Crystal & Symmetry & Case & Functional & Result & lab value \\
\hline
rhombohedral RbO3F & R3m & - & SevenNet-l3i5+D3(BJ) (machine-learned potential) & softest optical mode frequency at q = 0 (negative if unstable) -116.7 cm⁻¹ & - \\
cubic SrZrO3 & Pm-3m & - & GGA-PBEsol & softest optical mode frequency at q = 0 (negative if unstable) -84.55 cm⁻¹ & - \\
tetragonal PbZnS2 & P-4m2 & - & BLYP & softest optical mode frequency at q = 0 (negative if unstable) 60.25 cm⁻¹ & - \\
tetragonal Ti2RuAl & P4/mmm & - & MACE-MPA-0 (machine-learned potential) & softest optical mode frequency at q = 0 (negative if unstable) 121.8 cm⁻¹ & - \\
tetragonal TaNbW2 & P4/mmm & - & MACE-MPA-0 (machine-learned potential) & softest optical mode frequency at q = 0 (negative if unstable) 134.9 cm⁻¹ & - \\
ScInAl2N4 & P4mm & - & MACE-MPA-0+D3(BJ) (machine-learned potential) & softest optical mode frequency at q = 0 (negative if unstable) -143.3 cm⁻¹ & - \\
tetragonal WIr2Cu & P4/mmm & - & PET-MAD-S 1.6 (machine-learned potential) & softest optical mode frequency at q = 0 (negative if unstable) 100.8 cm⁻¹ & - \\
AlB2-type yttrium diboride & - & -1% uniaxial strain along [11-20] & GGA-PBEsol & softest optical mode frequency at q = 0 (negative if unstable) 355.1 cm⁻¹; total EPC strength λ 0.383; mean free path of electrons at room temperature 10.05 nm & - \\
tetragonal Ga2AlP2Sb & I-4m2 & - & PET-OMAD-S (machine-learned potential) & softest optical mode frequency at q = 0 (negative if unstable) 66.24 cm⁻¹; directionally averaged lattice thermal conductivity κL at room temperature 17.87 W/m·K; phonon thermal conductivity perpendicular to the c-axis at room temperature 20.92 W/m·K; isotropic average of the lattice thermal conductivity tensor at room temperature in the absence of isotopic disorder 18.15 W/m·K & - \\
CdPd & P-6m2 & - & r2SCAN meta-GGA & softest optical mode frequency at q = 0 (negative if unstable) 101.1 cm⁻¹; basal-plane ρe-ph at room temperature 6.591 micro-ohm cm; phonon-limited electrical resistivity ρc at room temperature 4.556 micro-ohm cm; mean free path of electrons at room temperature 20.92 nm & - \\
2H-copper gallium oxide & - & - & GGA-PBEsol & softest optical mode frequency at q = 0 (negative if unstable) 54.28 cm⁻¹; directionally averaged lattice thermal conductivity κL at room temperature 26.38 W/m·K; phonon thermal conductivity perpendicular to the c-axis at room temperature 19.91 W/m·K; lattice thermal conductivity κL along c at room temperature 39.31 W/m·K; isotropic average of the lattice thermal conductivity tensor at room temperature in the absence of isotopic disorder 26.87 W/m·K & - \\
rhombohedral BiSbSeTe2 & R3m & - & PBE+D3(BJ) & softest optical mode frequency at q = 0 (negative if unstable) 44.86 cm⁻¹ & - \\
hexagonal LiGaAs & P63/mmc & - & PET-OMAD-S (machine-learned potential) & softest optical mode frequency at q = 0 (negative if unstable) 71.64 cm⁻¹ & - \\
hexagonal RuAl (ruthenium aluminide) & P-6m2 & - & GGA-PBEsol & softest optical mode frequency at q = 0 (negative if unstable) 232.8 cm⁻¹; basal-plane ρe-ph at room temperature 21.22 micro-ohm cm; phonon-limited electrical resistivity ρc at room temperature 2.517 micro-ohm cm; total EPC strength λ 0.343; mean free path of electrons at room temperature 11.63 nm & RuAl (Pm-3m): resistivity 14.3 μΩ cm (polycrystal, 300 K, van der Pauw) \\
tetragonal Nb2Si2CN & P4mm & - & PET-MAD-S 1.6 (machine-learned potential) & softest optical mode frequency at q = 0 (negative if unstable) 120.3 cm⁻¹ & - \\
trigonal InBSbP & P3m1 & - & GGA-PBEsol & softest optical mode frequency at q = 0 (negative if unstable) 27.69 cm⁻¹ & - \\
cubic Ti3NbN4 & Pm-3m & - & r2SCAN meta-GGA & softest optical mode frequency at q = 0 (negative if unstable) 194.9 cm⁻¹ & - \\
tetragonal VGeSi & I4mm & - & GGA-PBEsol & softest optical mode frequency at q = 0 (negative if unstable) 219.8 cm⁻¹; basal-plane ρe-ph at room temperature 11.03 micro-ohm cm; phonon-limited electrical resistivity ρc at room temperature 14.53 micro-ohm cm; total EPC strength λ 0.228; mean free path of electrons at room temperature 10.65 nm & - \\
hexagonal BaAlGa & P-6m2 & - & GGA-PBE & softest optical mode frequency at q = 0 (negative if unstable) 81.53 cm⁻¹ & - \\
HfMoVC2 & R3m & - & SevenNet-0 (machine-learned potential) & softest optical mode frequency at q = 0 (negative if unstable) 94.01 cm⁻¹ & - \\
β-GaS & P63/mmc & +4.5% biaxial strain in the (0001) plane, other dimensions held & PET-OMAD-S+D3(BJ) (machine-learned potential) & softest optical mode frequency at q = 0 (negative if unstable) 22.82 cm⁻¹ & - \\
BeMgZnTe3 & P3m1 & - & GGA-PBE & softest optical mode frequency at q = 0 (negative if unstable) 37.34 cm⁻¹ & - \\
tetragonal Ba2AuGaO4 & P4/mmm & - & SevenNet-0 (machine-learned potential) & softest optical mode frequency at q = 0 (negative if unstable) -177.6 cm⁻¹ & - \\
TiWN & P4/nmm & - & GGA-PBEsol & softest optical mode frequency at q = 0 (negative if unstable) 63.93 cm⁻¹ & - \\